Computed values

Q: What does rVV10 give for LiI [P-3m1] (-1% uniaxial strain along [1-100])?
A: The volume is 32 Å³/atom.
Measurements on unstrained LiI (Fm-3m) find a volume of 27.00 Å³/atom (diffraction).

Q: What does DFT-r2SCAN give for NbTiP [Pnma]?
A: The volume is 15 Å³/atom.